PBEsol predicts that Th$_{5}$AsSe$_{4}$ [Immm] has a calculated band gap of 0.0 eV.
PBEsol+SOC gives Fe$_{4}$CoIn$_{2}$ intermetallic [R$\bar{3}$m] a calculated band gap of 0.0 eV.
HSE06 gives C$_{12}$H$_{13}$NO$_{3}$S [P2$_{1}$] a calculated band gap of 4.9 eV.
PBEsol+DMFT predicts that Ta$_{3}$Nb$_{2}$CrC$_{6}$ (tantalum niobium chromium carbide) [P3m1] (under uniaxial strain of -3% in the [1$\bar{1}$00] direction) has a calculated band gap of 0.0 eV.
HSE06 predicts that Ba2La4Ti5O18 [R3m] has a calculated band gap of 3.9 eV.
r²SCAN predicts that La6Pt2Au [P-31m] has a calculated band gap of 0.0 eV.
HSE06 gives CaHgGa$_{2}$Cl$_{8}$ (calcium mercury gallium chloride) [R$\bar{3}$] a calculated band gap of 3.4 eV.
HSE06 predicts that BaCm(PO$_{4}$)$_{2}$ [C2/c] has a calculated band gap of 0.3 eV.
HSE06 gives Na3Tm2ScO6 [C2/m] (remark: 4f levels left out) a calculated band gap of 6.1 eV.
HSE06 gives RbVOBr$_{4}$ [C2] a calculated band gap of 1.9 eV.
HSE06 gives C8H16CuN2O5 [Pmmn] a calculated band gap of 3.5 eV.
HSE06 predicts that RbAlTi$_{3}$O$_{8}$ (rubidium aluminum titanium oxide) [Cm] has a calculated band gap of 4.3 eV.
r2SCAN0+SOC gives Ga$_{2}$Al$_{2}$B$_{3}$Sb$_{7}$ [I$\bar{4}$m2] a calculated band gap of 1.1 eV.
PBEsol gives ordered Ga$_{0.2}$In$_{0.8}$As [Cm] a calculated band gap of 0.0 eV. Experimentally, Ga0.2In0.8As (alloy, zinc blende, F-43m) has a band gap of 0.56 eV (film, 77 K, photoluminescence).
HSE06 predicts that Ba$_{8}$FeNb$_{6}$O$_{24}$ (barium iron niobium oxide) [C2/m] has a calculated band gap of 2.0 eV.
TASK gives Ba$_{8}$Al$_{16}$O$_{31}$ (barium aluminum oxide) [P1] a calculated band gap of 4.3 eV.
HSE06 gives AgInTeSe [I2$_{1}$2$_{1}$2$_{1}$] a calculated band gap of 0.9 eV.
rVV10 gives Rb$_{2}$CdGeSe$_{4}$ [I$\bar{4}$] (shear strain of +3% between the [100] and [001] directions) a calculated band gap of 1.4 eV.
HSE06 gives Np$_{3}$Se$_{5}$ (neptunium selenide) [Pnma] a calculated band gap of 1.1 eV.
DD-RSH-CAM predicts that ordered Na$_{0.5}$Cs$_{0.5}$CaCl$_{3}$ [R3] has a calculated band gap of 8.7 eV.
HSE06 gives Rb$_{2}$AuCdO (rubidium gold cadmium oxide) [P2$_{1}$/m] a calculated band gap of 0.0 eV.
r²SCAN predicts that Ti$_{4}$Pt$_{3}$Cu$_{4}$ intermetallic [Immm] has a calculated band gap of 0.0 eV.
HSE06 predicts that Tl₃Ce₂USe₆ [C2/m] has a calculated band gap of 1.5 eV.
HSE06 predicts that a nanosheet of Hf$_{2}$Sn$_{2}$PtSe$_{10}$ (hafnium tin platinum selenide) [Cm] (1L) has a calculated band gap of 1.5 eV.
HSE06 gives Sr$_{3}$B$_{2}$S$_{6}$ [C2/c] a calculated band gap of 3.3 eV.
PBEsol+U gives ordered LiMg$_{0.5}$Zn$_{0.5}$N [R3m] (shear strain of +1.5% between the [11$\bar{2}$0] and [1$\bar{1}$00] directions) a calculated band gap of 1.5 eV.
HSE06 gives AgScV$_{2}$Te$_{4}$ (silver scandium vanadium telluride) [P2$_{1}$/m] a calculated band gap of 1.5 eV.
BEEF-vdW gives Cr$_{2}$Ir intermetallic [Cmcm] a calculated band gap of 0.0 eV.
r²SCAN predicts that Ba$_{2}$Mg$_{3}$In$_{4}$Al intermetallic [P$\bar{4}$m2] has a calculated band gap of 0.0 eV.
HSE06 gives Ca$_{2}$SiTeO$_{7}$ [Imma] a calculated band gap of 4.1 eV.
HSE06+D3 predicts that SnTeS$_{4}$ [P$\bar{1}$] (ordered P$\bar{1}$ structure with 58% unlike-atom pairs) has a calculated band gap of 1.6 eV.
r2SCAN+U gives Na3FePd2O6 [P-1] a calculated band gap of 0.8 eV.